* Na$_{2}$GeTeO$_{6}$ (No. 163), (0001) surface plane, Na termination above 3 O, from the bulk band edges: r²SCAN surface ionization energy 5.16 eV
* MgSiP2 (Pna21), P vacancy, site 4a at 0.1 0.15 0.4: DD-RSH-CAM (remark: further charges may be stable) transition level above valence band (0/-1) 1.64 eV, transition level below conduction band (0/-1) 1.08 eV
* Sr2PdZn7 (P-4m2): r²SCAN unscreened plasma energy of free electrons 5.36 eV, least unscreened plasma energy over polarisations 4.34 eV, lowest plasmon 10.68 eV, plasmonic quality −ε1/ε2 at 633 nm 1.3, sunlight absorbed by an opaque piece 25 %, daylight through a 10 nm film 35 %
* SiC, vacancy-mediated B diffusion on the Si sublattice, 4H, q = 0, unpaired electrons: 1: RPA+ on r2SCAN's orbitals (remark: The program warned of lost_moment; this method missed its lab check) migration barrier (within the (0 0 1) plane) 7.18 eV
* Fe$_{4}$Al$_{3}$Si (No. 123): r2SCAN+DMFT at 600 K with a fixed double counting, paramagnetic paramagnet's gap by DMFT 0.0 eV, largest instantaneous local moment along one axis by DMFT 1.96 μB, paramagnet's largest lasting local moment along one axis by DMFT 1.28 μB
* wurtzite GaN (P63mc), F on N's site next to Si on Ga's site: HSE binding energy (positive if they attract) (Fermi level at the valence band's top) -1.34 eV, binding energy (positive if they attract) (Fermi level at mid-gap) -1.34 eV, binding energy (positive if they attract) (Fermi level at the conduction band's bottom) -0.10 eV, binding energy (positive if they attract) (between neutral defects) -0.10 eV
* Mg$_{3}$Rh$_{2}$H$_{12}$ (No. 160): r²SCAN formation energy -0.32 eV/atom
* Li$_{2}$B$_{2}$S$_{5}$ (No. 63), at 300 kelvin: r²SCAN lattice thermal conductivity 2.3 W/(m K), isotopically pure lattice thermal conductivity 2.3 W/(m K), lattice thermal conductivity in 100 nm grains 1.8 W/(m K), lattice thermal diffusivity 1.4 mm²/s, isochoric heat capacity 1.62 MJ/(m³ K)
* BaAl$_{2}$O(BO$_{3}$)$_{2}$ (No. 155), substitutional N impurity at the O site, Wyckoff position 18f (0.03, 0.57, 0.93): HSE transition level above valence band (+1/0) 0.85 eV, transition level below conduction band (+1/0) 5.54 eV, transition level above valence band (0/-1) 3.10 eV, transition level below conduction band (0/-1) 3.29 eV
* Sr2SbTaO6 (R-3), at 6 GPa: PET-OMAD-S (machine-learned potential) volume 13.6 Å³/atom
* NbMo$_{3}$Se$_{7}$Te (No. 156), +2% (0001) biaxial strain: r2SCAN+D3(BJ) volume 22.1 Å³/atom
* HoRhGe (No. 62): r²SCAN absorption of a small sphere in water (400 to 700 nm) 15 μm²/μm³, absorption of a small sphere in water (700 to 1350 nm) 6.6 μm²/μm³
* Y2Pt5Ga4 (Fmmm): r²SCAN electrons per atom (filled shells, Y 4d) 1.9, band centre from the Fermi level (filled shells, Y 4d) -3.03 eV, electrons per atom (filled shells, Pt 5d) 8.9, band centre from the Fermi level (filled shells, Pt 5d) -4.04 eV, electrons per atom (filled shells, Ga 4s) 1.2, band centre from the Fermi level (filled shells, Ga 4s) -7.50 eV
* La$_{2}$Cu$_{4}$Zn$_{3}$In (No. 115): r²SCAN permittivity at 633 nm (ε1) -11, permittivity at 633 nm (ε2) 15
* Rb2Al2P2O (C2/m): r²SCAN computed least direct gap 2.56 eV
* epsilon-In$_{2}$S$_{3}$: HSE volume 22.1 Å³/atom [measured: volume = 21.83 Å³/atom (diffraction)]
* Fr$_{3}$Pu$_{2}$Cl$_{8}$ (No. 2): r2SCAN+rVV10 electron effective mass 13.00 m_e
* NdUBr$_{6}$ (No. 38): r2SCAN+rVV10 site moments without 4f moments (U) 2.75 μB
* CuAu-ordered GaAlN$_{2}$ (No. 115), p-type carriers: r2SCAN + SOC Seebeck coefficient at 300 K (doping 1e+18 per cm³) 622 μV/K, Seebeck coefficient at 300 K (doping 1e+19 per cm³) 425 μV/K, Seebeck coefficient at 300 K (doping 1e+20 per cm³) 237 μV/K, Seebeck coefficient at 300 K (doping 1e+21 per cm³) 103 μV/K
* TaWO$_{5}$ (No. 15): r2SCAN+U shear modulus 106 GPa, Young's modulus 275 GPa
* EuSn3I8 (R-3m): r2SCAN+rVV10 formation energy -0.85 eV/atom
* Y$_{2}$NiPdAl$_{4}$ (No. 38): r²SCAN resistivity times mean free path along worst axis 34.1 ×10⁻¹⁶ Ω m²
* RbAuSiS$_{3}$ (No. 12): r2SCAN+rVV10 shifted to the HSE06 gap refractive index at long wavelengths 2.13, electronic permittivity 4.54, refractive index at 589 nm 2.22, birefringence at long wavelengths 0.251, birefringence at 589 nm 0.289, Abbe number 16
* O4PuYb (R-3m): r2SCAN+U mean Bader basin volume (Yb) 11.9 Å³, mean Bader basin volume (Pu) 13.9 Å³, mean Bader basin volume (O) 12.1 Å³